First-principles data

formula & space group & case & theory & remark & result & expt. \\
\hline
CuSnAsTe & R3m & - & r2SCAN meta-GGA & - & wavenumber of the lowest-lying optical phonon at the Brillouin zone centre (negative if imaginary) 41.17 1/cm & - \\
Sc₄Sn₂C & I4/mmm & - & r2SCAN meta-GGA & - & formation energy -0.85 eV/atom & - \\
elemental sulfur & C2/c & (100) in-plane biaxial strain of -1.5% & r2SCAN+D3(BJ) & - & volume per atom 24.9 A^3/atom & unstrained S (Fddd): volume 25.52 Å³/atom (diffraction) \\
Cu₂Ga₂Te₃Se & C2 & - & r2SCAN+rVV10 & - & r2SCAN phonon thermal conductivity in the a direction at 300 K from Boltzmann transport theory 10.30 W m-1 K-1; κ_lat,b (300 K, BTE, r2SCAN) 9.77 W m-1 K-1; r2SCAN BTE lattice thermal conductivity along c at 300 K 9.82 W m-1 K-1; thermal-conductivity-weighted median phonon mean free path at 300 K from r2SCAN BTE calculations 154.5 nm; κ_L (avg., isotopically pure, 300 K, r2SCAN-BTE) 10.17 W m-1 K-1; proportion of heat-carrying phonon scattering due to four-phonon interactions in an r2SCAN BTE calculation at 300 K 13.7 % & - \\
Pb₆S₃Se₂Te & C2/m & - & DFT (PBEsol) & without LO-TO splitting & highest-frequency Γ mode without LO–TO splitting 185 1/cm & - \\
orthorhombic lanthanum scandium oxide & Pnma & - & HSE06 hybrid DFT & - & theoretical lowest direct bandgap 5.872 eV & band gap 6.0 eV (onset of optical conductivity) \\
FrSrAs & P4/nmm & - & r2SCAN+rVV10 & - & energy above the convex hull 0.0 meV/atom; ρ 5.17 g/cc; DFT+SOC formation energy -0.995 eV/atom & - \\
Li₂InRhO₄ & P2/m & - & r2SCAN meta-GGA & - & average electron effective mass 0.98 m_e & - \\
CoMn₂O₆ & P-31m & - & r2SCAN+SOC & - & anisotropy constant K 0.40 MJ/m³; magnetic anisotropy ΔE 0.076 meV per magnetic atom; anisotropy field 1.1 T; magnetic hardness parameter 0.80; upper bound on (BH)_max 154 kJ/m³; magnetic polarization J (spin only) 0.88 T & - \\
a-Hf₀.₇₆Al₀.₁₆Ti₀.₀₈O₁.₉₂ & - & - & r2SCAN+rVV10 & a learned potential made the glass & harmonic lattice specific heat C_V at 500 K 0.368 kJ/(kg K); harmonic lattice specific heat C_V at 600 K 0.382 kJ/(kg K) & - \\
Cs₃LaY₂S₆ & C2/m & - & r2SCAN+rVV10 & - & max. phonon frequency 301 1/cm; highest zone-center longitudinal optical phonon frequency 301 1/cm; average phonon frequency ⟨ω⟩ 153 1/cm; equivalent Debye temperature for the first phonon frequency moment 294 K; widest gap in the phonon density of states 20 1/cm; energy of zero-point lattice vibrations 28.5 meV/atom & - \\
lanthanum oxide iodide & P4/nmm & - & r2SCAN+rVV10 & - & occupation n_5p per I atom 5.3; barycentre of the filled part of the I 5p band referenced to the valence band edge E_v -1.20 eV & - \\
Li2PbNpCl8 & P-1 & - & r2SCAN+rVV10 & - & energy above the convex hull 47 meV/atom; E_coh 3.76 eV/atom; ρ 3.81 g/cc; DFT+SOC formation energy -1.915 eV/atom & - \\
Pt₃Tl₂SeS & R3m & - & MACE-MPA-0 (machine-learned potential) & doubtful: it relaxed to a cell whose proportions differ from the given one's by over 8% & compression modulus 19 GPa & - \\
PbGa₂Se₂Te₂ & Cccm & - & HSE06 hybrid DFT & - & theoretical lowest direct bandgap 1.983 eV; m_h* (harmonic average over directions) 0.472 m_e & - \\
Hf₄N₃ & R3m & - & HSE06 hybrid DFT & - & theoretical VBM–CBM gap 0.00 eV & - \\
Zr₂TaRu & Imm2 & - & r2SCAN meta-GGA & - & zz component of the Ta electric-field-gradient tensor in its principal axis system 16.6 ×10²¹ V/m²; asymmetry parameter of the electric field gradient at Ta 0.46; unsigned quadrupole coupling constant (QCC) of Ta 1274 MHz; Ta NQR frequency ν_NQR (highest line) 267 MHz; zz component of the Ru electric-field-gradient tensor in its principal axis system 1.97 ×10²¹ V/m²; asymmetry parameter of the electric field gradient at Ru 0.09 & - \\
Zr₃O & Cmmm & - & r2SCAN meta-GGA & - & compression modulus 134 GPa & - \\
HfRh₃Ge₂ & P6₃/mmc & - & r2SCAN meta-GGA & - & real part of the dielectric constant at a wavelength of 633 nm 3.5; imaginary part of the dielectric function at 633 nm 17 & - \\
LiNbS2 & P-6m2 & - & r2SCAN meta-GGA & - & average electron effective mass 0.50 m_e & - \\
Fe₅Al₃ & Cmmm & - & DFT-LDA & - & formation energy -0.34 eV/atom & - \\
Sc₃Rh₄Cu & R-3m & - & r2SCAN meta-GGA & - & 11 component of the elastic stiffness tensor in Voigt notation 238 GPa; 12 component of the elastic stiffness tensor in Voigt notation 129 GPa; 13 component of the elastic stiffness tensor in Voigt notation 110 GPa; 33 component of the elastic stiffness tensor in Voigt notation 250 GPa; 44 component of the elastic stiffness tensor in Voigt notation 47.3 GPa; 14 component of the elastic stiffness tensor in Voigt notation -13.6 GPa & - \\
Ba4Ga2O7 & P21/c & - & r2SCAN meta-GGA & - & one-dimensional rms displacement of Ba atoms at 298 K 0.113 Å; one-dimensional rms displacement of Ga atoms at 298 K 0.083 Å; one-dimensional rms displacement of O atoms at 298 K 0.127 Å & - \\
ThIr3B2 & P6/mmm & - & r2SCAN meta-GGA & - & averaged Th self-IFC 122 N/m; averaged Ir self-IFC 210 N/m; averaged B self-IFC 129 N/m & - \\
In₂GeSTe₂ & I4mm & (100)-oriented surface, 8.4-Å-thick slab & MACE-MPA-0 (machine-learned potential) & - & E_surf 0.07 J/m² & - \\
rubidium bichromate & C2/c & electrons & r2SCAN+SOC & The electrons are so heavy that they may hop rather than move in bands, which the calculation assumes & maximum PF/τ at 300 K 4.8 ×10¹⁰ W/(m K² s); maximum PF/τ at 600 K 4.4 ×10¹⁰ W/(m K² s); maximum PF/τ at 900 K 3.6 ×10¹⁰ W/(m K² s) & - \\
niobium oxide trifluoride & Cmcm & (100)-oriented surface & r2SCAN+rVV10 & - & surface ionization potential (IP) 9.99 eV & - \\
PdPtAuB & R3m & - & r2SCAN meta-GGA & - & imaginary dielectric function ε_2 (interband only) at 0.5 eV 22; imaginary dielectric function ε_2 (interband only) at 0.75 eV 9.5; imaginary dielectric function ε_2 (interband only) at 1 eV 24; imaginary dielectric function ε_2 (interband only) at 1.25 eV 32; imaginary dielectric function ε_2 (interband only) at 1.5 eV 30; imaginary dielectric function ε_2 (interband only) at 2 eV 18 & - \\
Mo₂Al & P-3m1 & - & r2SCAN meta-GGA & - & mean Bader atomic volume of molybdenum 17.9 Å^3; mean Bader atomic volume of aluminum 10.2 Å^3 & - \\
Li₃Y₃PaS₈ & R-3m & - & r2SCAN meta-GGA & - & m* of holes parallel to the (001) plane 26 m_e & - \\
Mg₂ZnSnF₈ & Cmmm & - & r2SCAN shifted to the HSE06 gap & - & energy at which direct absorption first reaches 1 per micrometre 5.06 eV; theoretical absorption onset energy minus bandgap 0.26 eV; energy at which direct absorption first reaches 10 per micrometre 5.19 eV; α_dir(589 nm) 0.00 per μm; ideal solar conversion efficiency of a 0.5 micron thick PV cell without phonon-assisted absorption 0.0 % & - \\
TlCd2InCl6 & C2/c & - & r2SCAN+rVV10 & - & unsigned quadrupole coupling constant (QCC) of In 36.3 MHz; In NQR frequency ν_NQR (highest line) 5.86 MHz & - \\